First-principles data

DFT-HSE06 run on LTT La₂NiO₄ finished: magnitude of the largest Ni magnetic moment within atomic spheres = 1.64 μ_B [experimental value: ordered moment 1.7 μB (for Ni, roughly)]
r2SCAN+rVV10 run on KTlCu₂Cl₄ (potassium thallium copper chloride) in #23 finished: electron DOS effective mass = 3.7 m_0, effective conduction band density of states (300 K) = 1.8e+20 cm^-3, ΔE to next CB = 1.05 eV, effective mass of a hole (m*h) = 1.7 m_0, density-of-states mass md* for holes = 1.7 m_0, 300 K effective density of valence-band states NV = 5.4e+19 cm^-3
DFT-r2SCAN run on CuAu-type InGaAs₂, vacancy–Si complex (VGa–SiGa), alloy with ordered site occupancy (remark: Si_Ga–v_Ga(-2) can rearrange into a lower defect; Si_Ga–v_Ga can rearrange into a lower defect; v_Ga can rearrange into a lower defect) finished: binding energy Eb (energy released on pairing) for (Si_Ga-V_Ga)′′ from Si_Ga• + V_Ga′′′ = 0.86 eV
r2SCAN+rVV10 with HSE06 band edges run on InAl₂Sb₃ (indium aluminum antimonide) in #9, Al-site Mg (MgAl), Wyckoff site 4a, (x, y, z) = (0.0, 0.25, 0.5), atomic chemical potentials minimizing the defect formation energy finished: formation energy for EF in the middle of the band gap = 0.11 eV
r2SCAN+rVV10 run on CdIn₂Cl₂F₂ in #12 finished: enthalpy of formation = -1.66 eV atom⁻¹
r2SCAN+U run on Ba4SrFeSb2O12 in Fmm2 finished: B0 = 88 GPa
r2SCAN+U run on V₉O₂₂ (vanadium oxide) in #1 finished: cell volume per atom = 11.8 A^3/atom
DFT-r2SCAN run on Na-Au-Ga compound NaAu₄Ga₂ in #14 finished: Au 5d PDOS per atom integrated over occupied states = 9.7, occupied Au 5d band center relative to the Fermi level = -4.86 eV, Ga 4s PDOS per atom integrated over occupied states = 1.4, occupied Ga 4s band center relative to the Fermi level = -6.73 eV, Ga 4p PDOS per atom integrated over occupied states = 2.5, occupied Ga 4p band center relative to the Fermi level = -3.84 eV
r2SCAN+U run on Ag2CoAlF7 in P-1 finished: elastic stiffness constant C44 = 24.3 GPa, elastic stiffness constant C55 = 24.7 GPa, elastic stiffness constant C66 = 27.3 GPa, elastic stiffness constant C14 = -4.9 GPa, elastic stiffness constant C15 = 2.1 GPa, elastic stiffness constant C16 = -4.2 GPa
DFT-r2SCAN run on LaTaO4 in Cmc21, +3% biaxial strain in the (100) plane, other dimensions held finished: lowest ω_opt(Γ) (< 0 if imaginary) = 57.82 cm^-1
DFT-r2SCAN run on Mg-Ag-Sn compound Mg₂AgSn in #11 finished: bandgap calculated with spin–orbit coupling (SOC) = 0.00 eV
DFT-r2SCAN run on Sc₂NiGe (scandium nickel germanide) in #11 finished: mean Bader atomic volume of scandium = 11.7 Å^3, mean Bader atomic volume of nickel = 21.6 Å^3, mean Bader atomic volume of germanium = 26.3 Å^3
r2SCAN+rVV10 run on C₁₄H₂₆CoO₆ in #2 finished: hole effective mass along the a axis = 35 m_0
DFT-r2SCAN run on Mn₈Si₂B₃ in #59 finished: density of states at the Fermi level = 0.37 per eV per atom
DFT-r2SCAN run on La2Pd4InGe3 in P-4m2 finished: unscreened Drude plasma frequency ħω_p = 4.38 eV, lowest of the three principal unscreened plasma energies = 3.46 eV, ħω of the lowest plasmon = 12.83 eV, localized surface plasmon resonance quality factor −ε1/ε2 at 633 nm = 0.21, total solar absorptance of an opaque surface = 40 %, luminous transmittance of a 10 nm thick film = 36 %
DFT-r2SCAN run on Ti₂Mn₃Si (titanium manganese silicide) in #194 finished: reflectivity at 450 nm = 54 %, reflectivity at 550 nm = 55 %, reflectivity at 633 nm = 58 %, reflectivity at 650 nm = 59 %